Calculated properties

PET-OMat-S (machine-learned potential) run on Mn2FeZnC in P4/mmm, no. 123 finished: volume = 11 Å³/atom
r2SCAN + spin-orbit coupling run on KZn4P3 in R-3m, no. 166, electron transport (remark: The undoped crystal's own electrons and holes change the coefficient by 10 μV/K or more up to 10¹⁸ per cm³ at 600 K and up to 10¹⁹ at 900 K, and the second set's often at heavier doping and lower temperature too. Those values hang on the gap, and on giving electrons and holes the same relaxation time. r2SCAN usually makes a gap too narrow. HSE06 gives these bands a gap of 1.17 eV) finished: Seebeck coefficient at 300 K (doping 1e+18 per cm³) = -594 μV/K, Seebeck coefficient at 300 K (doping 1e+19 per cm³) = -396 μV/K, Seebeck coefficient at 300 K (doping 1e+20 per cm³) = -203 μV/K, Seebeck coefficient at 300 K (doping 1e+21 per cm³) = -38 μV/K
r2SCAN run on Nb2PdAl in P4/mmm, no. 123 finished: volume = 16 Å³/atom
r2SCAN+U run on TmFeO3 in Pnma, (001) surface, ending in 2 O over O finished: outer atoms move out from slab middle (O) = -0.20 Å
r2SCAN+U run on In3CrO6 in P2_1/c, no. 14 finished: volume = 11 Å³/atom
PBEsol run on Cs2Mg3Zr2S8 in P-1, no. 2 finished: lowest optical phonon at the zone centre (negative if imaginary) = -26.98 cm⁻¹, mean electronic relative permittivity = 5.329, long-wavelength refractive index (mean over directions) = 2.308
r2SCAN run on BaSi6N8 in Imm2 finished: mean Bader charge (Ba) = 1.58 e, mean Bader charge (Si) = 2.92 e, mean Bader charge (N) = -2.39 e
r2SCAN+rVV10 with HSE06 band edges run on orthorhombic Sr3P4(110)/cubic BaO(100) stack finished: valence offset (film less substrate) = 1.45 eV, conduction offset (film less substrate) = -0.280 eV
r2SCAN run on MgZn2-type TbRe2 (remark: metallic, and in good metals electrons carry most of the heat) finished: bulk over shear modulus = 4.47, longitudinal sound speed = 4.19 km/s, transverse sound speed = 1.74 km/s, mean sound speed = 1.97 km/s, Debye temperature = 221 K, minimum lattice thermal conductivity = 0.61 W/(m K)
HSE06 run on palladium tetrafluoride (PdF4) in Fdd2, no. 43, S-for-F substitution, 16b (0.11, 0.09, 0.78) finished: transition level above valence band (+1/0) = 1.57 eV, transition level below conduction band (+1/0) = 1.41 eV, transition level above valence band (0/-1) = 2.72 eV, transition level below conduction band (0/-1) = 0.26 eV
r2SCAN run on ZrVCSi in P-3m1, no. 164, in the TiVCSi lattice finished: phonon-limited resistivity at 300 K = 22 μΩ cm
r2SCAN run on Na2Zn2O3 in P2_1/c, no. 14 finished: density = 4.20 g/cm³, energy above competing phases = 6 meV/atom, cohesive energy = 3.52 eV/atom
r2SCAN+rVV10 run on Ta3WB3 in R3m, no. 160 finished: density of states within about 0.2 eV of the Fermi level = 0.391 states/eV per atom
BLYP run on EuIrGe3 in I4mm, no. 107 (remark: in its own antiferromagnetic order) finished: net magnetic moment = 0.0 μB/atom; vs lab value: saturation moment per atom 1.4 μB (single crystal, in a saturating field, high-field magnetization)
r2SCAN run on LaPt3Ge in Cmcm, no. 63 finished: calculated band gap with spin-orbit coupling = 0.00 eV
r2SCANh run on c-indium(III) oxide finished: static dielectric constant = 10